DFT results

According to r2SCAN, tetragonal BaPtSi₃ (I4mm, no. 107) has a density of 7.01 g/cm³, an energy above competing phases of 14 meV/atom, a cohesive energy of 4.99 eV/atom and a states at Fermi level of 0.33 per eV per atom.

At the r2SCAN+rVV10 level, orthorhombic KSnAs (Pnma, no. 62) shows a density of 4.15 g/cm³ and a cohesive energy of 2.92 eV/atom.

At the r2SCAN+rVV10 level, trigonal InGaP₂ (P3m1, no. 156) (in the InAlP₂ lattice) shows a mean electron effective mass of 0.12 electron masses. Experiment gives InGaP2 (alloy, F-43m) an electron mass of 0.092 m_e (film, optically detected cyclotron resonance).

At the PBEsol level, monoclinic Ag₄Cl₅F₃ (Pm, no. 6) shows a formation energy of -0.64 eV per atom.